Crystal, Space group, Case, Functional, Calculated electronic band gap [eV], experiment
Nb2NiSe2S4, C2/m, -, HSE, 0.09, -
Ca2CuO3, Immm, -, HSE, 3.30, band gap 1.7 eV (electron spectroscopy)
Rb2KCu3Bi2, R-3m, -, HSE, 1.59, -
C15H9ClN4O, P-1, -, HSE, 2.67, -
C5H12ClN, P21/c, -, HSE, 4.81, -
La8Ge5Te, I-4, -, r²SCAN, 0.00, -
BaMgSe2, R3m, -, PBEsol+D3+SOC, 1.68, -
C8H8Br4, P21/c, at p = 1.5 GPa, DD-PBE0, 5.48, -
SrHg2O2Cl2, P21/c, -, HSE, 3.08, -
Ag15HgCd8Ge7BSe32, P1, -, HSEsol, 0.68, -
LuCu3CrTc3O12, R-3, -, r2SCAN+U, 0.76, -
Y2Se3, Fddd, -, HSE, 2.16, -
CaSc2Te4, P2/m, -, r2SCAN+rVV10, 0.44, -
CuInSiS4, I-4, -, HSE, 2.87, -
Cd3Zn2TeSe4, C2, -, HSE, 1.69, -
BaPd2S4, P21/m, -, HSE, 1.87, -
K4BeAs2, R-3m, -, an optimally tuned hybrid with spin-orbit coupling, 2.26, -
PbHg2ZnF8, P2/m, -, r²SCAN, 2.58, -
2H-AlP, -, -, PBEsol+D3(BJ), 1.94, AlP (phase not stated): band gap 2.45 eV (approximate)
dreyerite (BiVO4), -, +4.5% uniaxial strain parallel to [001], HSE, 3.65, -
Ba4Pt2Bi5, P2/m, -, r2SCAN+rVV10, 0.00, -
Na4Ag2BiAs, Amm2, -, HSE, 1.03, -
BaNiSe3, P63/mmc, -, HSE, 0.00, -
PbSe, Amm2, lattice fixed to that of PbS, r²SCAN, 0.00, unstrained PbSe (Fm-3m): band gap 0.28 eV (300 K)
C12H18Cl3NO2Si2Ti, P-1, -, HSE, 3.00, -
Nb3WO8, Pm-3m, +2.4% uniaxial strain parallel to [111], HSE, 0.00, -
CsCuZnSe2, Cmme, -, HSE, 3.04, -
Cu2SiS4, I-42m, -, HSE, 0.00, -
Mn2GeO6, C2/m, -, HSE, 3.71, -
CdMgZnTe3, Cm, -, DSH, 2.75, -
Pd2NiSb6, P-31m, "(10-10) surface, 17.2 Å film", GGA-PBEsol, 0.00, -
SnSe, R3m, -, HSE, 0.19, "SnSe (B29, Pnma): band gap 0.88 eV"